DFT (PBE) run on PtRuSi2Ti (space group I-4m2, #119), using the ZrRuPtSi2 cell parameters finished: density of states within about 0.2 eV of the Fermi energy = 0.562 states/eV per atom
MACE-MPA-0+D3(BJ) (machine-learned potential) run on gray As (space group R-3m, #166), ultrathin sheet, 2L finished: cleaving energy = 0.73 J m⁻²
PET-OMat-S (machine-learned potential) run on Ag2GeZn (space group F-43m, #216) finished: formation energy per atom = 0.13 eV/atom
DFT (PBE) run on BiTeY (space group P4/nmm, #129) finished: total magnetic moment per atom = 0.00 μ_B/atom
PBE0@PBE run on rock-salt OZn finished: calculated electronic band gap = 3.41 eV; vs experimental value: OZn (phase not stated): band gap = 3.37 eV (direct, bulk, approximate)
r²SCAN+rVV10 run on Cl6Cs2InNa (space group Fm-3m, #225) (remark: with a line 91% as strong at 298 cm⁻¹) finished: dominant Raman peak position (120–400 cm⁻¹ window) = 139 cm-1
GFN1-xTB (tight binding) run on Nb (space group Im-3m, #229), -3% strain applied along the [110] axis finished: strain energy per atom = 4.900 meV atom⁻¹, uniaxial normal stress (compression negative) = -3.145 GPa
DFT-LDA run on CsCl-type RuTi finished: density of states within about 0.4 eV of the Fermi energy = 0.306 states/eV per atom
r²SCAN+rVV10 run on RbPbCl3 (space group R3c) finished: theoretical density = 3.96 g/cm³, energy relative to the most stable decomposition products = 43 meV atom⁻¹, cohesive energy of the solid = 3.35 eV/atom
r²SCAN+rVV10 run on BaMg2Sb2 (space group P-3m1, #164) finished: CBM effective mass = 0.36 m₀
DFT (r2SCAN) run on BeFLiO4S (space group P2_1, #4) finished: theoretical density = 2.34 g/cm³, cohesive energy of the solid = 4.84 eV/atom
r²SCAN+rVV10 run on F3OPa (space group Cm, #8) finished: theoretical density = 7.68 g/cm³, cohesive energy of the solid = 6.49 eV/atom
DFT (PBEsol) run on LuRh4Sc5 (space group P4/mmm, #123) finished: theoretical density = 7.47 g/cm³, electronic density of states at the Fermi level N(EF) = 0.79 per eV per atom
PBEsol, for the best-conducting or the mean polarisation run on Au2BaK (space group Fm-3m, #225), wavelength: 633, thickness: 10 finished: energy of the lowest-lying plasmon mode for the most conducting or the mean polarization = 1.75 eV
DFT (r2SCAN) run on ε-H2Ti finished: electrical resistivity at 300 K = 22.4 μΩ·cm; vs experimental value: H2Ti (Fm-3m): resistivity = 71 μΩ cm (polycrystal, 298 K, AC impedance at 10 Hz)
rSCAN run on HfPtSi (space group F-43m), +1.5% biaxial strain in the (111) plane finished: cell volume per atom = 18.9 Å³ per atom; vs experimental value: unstrained HfPtSi (Pnma): volume = 15.91 Å³/atom (diffraction)